Simulation summary

La3Cs3S3Te2Se (Cm) by BEEF-vdW => volume 37.7 Å³/atom
vanadium dioxide (Pmma) by r2SCAN+U => volume 9.9 Å³/atom [measured: VO2 (P21/c): volume = 9.79 Å³/atom (diffraction)]
Hf15Sr16PoO48 (P-1) by r2SCAN0 => volume 13.6 Å³/atom
AgBaSb (I4_1md) by PET-MAD-S 1.6 (machine-learned potential) => volume 32.0 Å³/atom [measured: AgBaSb (P63/mmc): volume = 30.99 Å³/atom (diffraction)]
CsCl-type ruthenium aluminide by HSEsol => volume 12.9 Å³/atom [measured: volume = 13.39 Å³/atom (diffraction)]
Hf2FeCu (Fm-3m) by PET-OMat-S (machine-learned potential) => volume 16.1 Å³/atom
Zn2Ni2NbTi (P-3m1), under uniaxial strain of +2% in the [1-100] direction by PBEsol => volume 13.3 Å³/atom
1T-chromium ditelluride by HSE06+D3 (remark: D3 may have made this false) => volume 23.9 Å³/atom